First-principles data

| Compound | Space group | Case | Theory | Remark | Result | observed |
|---|---|---|---|---|---|---|
| CaNiO3 | P6_3mc, #186 | - | r2SCAN+U | has imaginary modes | electronic contribution to the dielectric constant 5.83; real part of the refractive index 2.41; birefringence Δn 0.664; below-gap reflectance 0.172; electronic polarizability 8.26 Å³ per formula unit; highest LO frequency of the IR-active modes 707 cm-1 | - |
| Mg2HgSe3 | Cc, #9 | - | r²SCAN | doubtful | directional harmonic mean hole mass ⟨1/mh*⟩⁻¹ 0.506 mₑ | - |
| Sc2Zn5In(100) slab | Amm2, #38 | ScZn3-terminated, with ScZn2In beneath | r²SCAN | - | workfunction 3.82 eV | - |
| InSbSe | P3m1, #156 | - | r2SCAN+rVV10 | - | K0 25 GPa | - |
| Mg2PbCl6 | P-31m, #162 | - | HSE06 | - | calculated direct band gap 5.273 eV; Hill-averaged shear modulus GH 15.68 GPa; Young's modulus (Voigt–Reuss–Hill average) 41.23 GPa; elastic stiffness constant C11 63.29 GPa; elastic stiffness constant C12 29.82 GPa; elastic stiffness constant C13 26.84 GPa | - |
| GaN covered by amorphous Hf0.8B0.2O1.16N0.5 | - | - | dielectric-dependent PBE0 | a learned potential made the glass | calculated band-gap energy of the gate insulator 4.569 eV | - |
| Ba2MgBi2 | Cmc21 | Li on Mg's site, in the growth that favours it most | r2SCAN+rVV10 with HSE06 band edges | - | formation energy with the Fermi level at midgap 0.24 eV | - |
| Co20Al3B6 | Fm-3m, #225 | - | r²SCAN | - | calculated band gap 0.00 eV | - |
| Pd3CuSn2 | P4/mmm | - | PBEsol | without LO-TO splitting | highest optical phonon frequency at Γ 181 cm-1 | - |
| Sc2Fe3Si | P6_3/mmc, #194 | neutral Va_Sc defect, at the Sc-rich extreme | r²SCAN | - | ΔEf without atomic relaxation 3.75 eV; change in net magnetic moment 1.1 Bohr magnetons | - |
| PtAl4Si | P4/mmm, #123 | Cu_Si defect, substitution level 1/4 | r²SCAN | - | unit-cell parameter a 4.185 Å; unit-cell parameter c 5.875 Å; average nearest-neighbor distance at the 8-coordinate dopant site 2.499 Å; volume change per atom -1.355 % | - |
| Bi3RuO7 | C222_1, #20 | - | r²SCAN | - | energy above the ground-state hull 14 meV per atom; cohesion energy 4.24 eV atom⁻¹; crystallographic density Dx 8.90 g/cm3; formation energy E_f calculated with spin–orbit coupling (SOC) -1.100 eV atom⁻¹ | - |
| NiSnTeO6(0001) slab | P-31c, #163 | Sn-terminated, with 3 O beneath, from the bulk band edges | r2SCAN+U | - | CBM depth below vacuum 4.91 eV | - |
| LiI | P6_3mc, #186 | - | r2SCAN+rVV10 | - | average volume per atom 32.1 Å³/atom | LiI (Fm-3m): volume = 27.00 Å³/atom (diffraction) |
| BaSrMgSbP | Cmc2_1, #36 | - | r²SCAN | - | NLO coefficient d_powder 12.9 pm/V; maximum SHG coefficient d for parallel pump and harmonic polarizations 30.7 pm/V; Miller's delta 0.038 pm/V | - |
| Sr3Rh2Ga2 | Pbcm, #57 | - | r²SCAN | - | D(EF) 0.44 per eV per atom | - |
| Y2CuAl | Amm2, #38 | - | r²SCAN | - | optical reflectivity R at 450 nm 36 %; optical reflectivity R at 550 nm 56 %; optical reflectivity R at 633 nm 61 %; optical reflectivity R at 650 nm 61 % | - |
| La2PdZn5 | Cmcm, #63 | - | r²SCAN | - | σ_abs/V for a small spherical nanoparticle in water at λ = 400–700 nm 21 μm²/μm³; σ_abs/V for a small spherical nanoparticle in water at λ = 700–1350 nm 3.8 μm²/μm³ | - |
| Ba3FeNb2O9 | C2/m, #12 | - | HSE06 | - | maximum absolute site-projected moment within Fe spheres 3.51 Bohr magnetons | - |
| Ag7CoF12 | P-1, #2 | - | r2SCAN+U shifted to the HSE06 gap | - | calculated offset of the absorption onset above the band gap 0.01 eV; photon energy at which the direct absorption coefficient reaches 10 μm⁻¹ 1.00 eV; coefficient of direct absorption for 589 nm light 23 per μm; ideal solar cell efficiency η (thickness L = 0.5 μm, direct absorption) 30.6 % | - |
| Mn2FeI6 | C2/m, #12 | - | r2SCAN+U+rVV10 | - | net magnetization 0.00 μB/atom | - |
| CaLaIn2 | I4/mmm | - | r²SCAN | - | ε1 at 633 nm -3.9; ε2 at 633 nm 19 | - |
| NaMoF6 | C2/m, #12 | - | r2SCAN+U | - | energy above the ground-state hull 0.0 meV per atom; crystallographic density Dx 2.91 g/cm3 | - |
| HfRhIn5 | P4/mmm, #123 | P = 1 GPa | LDA | - | calculated band gap 0.00 eV | - |
| Cs2GeCl6 | Fm-3m, #225 | H_i defect | r2SCAN+rVV10 with HSE06 band edges | - | free-to-bound emission linewidth at 300 K (hole capture in charge state 0) 0.61 eV | - |
| Zr2IrSi | Amm2, #38 | - | r²SCAN | - | average volume per atom 18.5 Å³/atom | - |
| Pd4ZnAl3 | P4/mmm | (110) surface | r²SCAN | - | workfunction 4.80 eV | - |
| MoPt6Zn | P4/mmm, #123 | - | r²SCAN | without LO-TO splitting | highest optical phonon frequency at Γ 208 cm-1 | - |
| MgZrNiZn | F-43m | - | r²SCAN | - | Zr 4d contribution to N(EF) in states per eV per Zr atom 1.01; Ni 3d contribution to N(EF) in states per eV per Ni atom 0.47; Zn 3d contribution to N(EF) in states per eV per Zn atom 0.019 | - |
| Ti2VZn | P4/mmm, #123 | - | r²SCAN | - | average volume per atom 15.7 Å³/atom | - |
| tetragonal MgH2(100)/monoclinic Ag2SiS3(001) junction | - | - | r2SCAN+rVV10 with HSE06 band edges | - | valence band lineup (MgH2 measured from Ag2SiS3) -1.34 eV; conduction band lineup (MgH2 measured from Ag2SiS3) 1.03 eV | - |
| Mg2PdO4 | Cmmm, #65 | - | r²SCAN | - | 1D u_rms(Mg) at 298 K 0.075 Å; 1D u_rms(Pd) at 298 K 0.053 Å; 1D u_rms(O) at 298 K 0.070 Å | - |